tetragonal GaW₃ (space group P4/nmm) by r2SCAN → E_f 0.07 eV atom⁻¹
rhombohedral BiCa₂O₆Sb (space group R3) by r2SCAN (remark: signs depend on the cell's orientation) → purely electronic Pockels coefficient r33 1.18 pm/V, purely electronic Pockels coefficient r51 0.45 pm/V, purely electronic Pockels coefficient r13 0.45 pm/V, purely electronic Pockels coefficient r11 -0.16 pm/V, purely electronic Pockels coefficient r22 -0.21 pm/V, purely electronic Pockels coefficient r41 0.00 pm/V
rhombohedral CaO₄Pu (space group R3̄m) by r2SCAN → in-plane (ab) hole effective mass 1.6 m_e, m_h* along c 2.9 m_e
trigonal Nb₃TiV₈ (space group P3m1) by r2SCAN → plasma frequency ω_p 2.4 eV, Fermi velocity v_F (rms) 0.17 ×10⁶ m/s, Allen–Dynes logarithmically averaged phonon energy 19 meV, λ-weighted rms phonon frequency √⟨ω²⟩ 23 meV, EPC constant λ × second moment of the phonon energy ⟨ω²⟩ 340 meV², phonon energy ħω where cumulative λ(ω) reaches λ/2 22 meV
ThPu2C2 (space group R-3m) by r2SCAN → nearest-neighbour bond length d(Pu–C) 2.42 Å, nearest-neighbour bond length d(Th–C) 2.69 Å
tetragonal CrInO₆Sb (space group P4₂nm) by r²SCAN+U (remark: without LO-TO splitting) → highest optical phonon frequency at Γ 774 cm^-1
rhombohedral BiNiO₃ (space group R3m) by rSCAN → density of states N(E) averaged over approximately E_F ± 0.2 eV 0.127 states/eV per atom, spin polarization near the Fermi level 98.26 %, highest spin moment of any atom 1.021 Bohr magnetons; vs expt.: BiNiO3 (P-1): ordered moment = 1.76 μB (for Ni, 5 K, neutron powder diffraction)
orthorhombic CuNSr (space group Pnma) by r2SCAN → conduction-band Fröhlich electron–phonon coupling constant 0.517, electron-polaron binding energy E_b 18 meV, polaron effective mass m*_p (electron) 0.30 m_e, hole Fröhlich coupling constant 1.44, E_bind of the hole polaron 52 meV, h⁺ polaron eff. mass 2.7 m_e
orthorhombic C₃H₆P₂O₃ (space group Pmn2₁) by r²SCAN+rVV10 → m_h* along c 3.0 m_e, hole effective mass along the b axis 25 m_e, m*_h,a 33 m_e
Pd2Al (space group Pnma), at 300 K by r2SCAN → median mean free path Λ of thermal energy carriers 17 nm, κ-weighted median phonon speed 2.3 km s⁻¹, median τ of heat-carrying phonons 5.8 ps
InMnF3 (space group C2/m), (100) surface, 10.8 Å film by HISS (remark: not the ground state) → surface IP 6.12 eV
hexagonal CuKTe (space group P6₃/mmc) by r²SCAN and r²SCAN+rVV10 → ε_s 8.7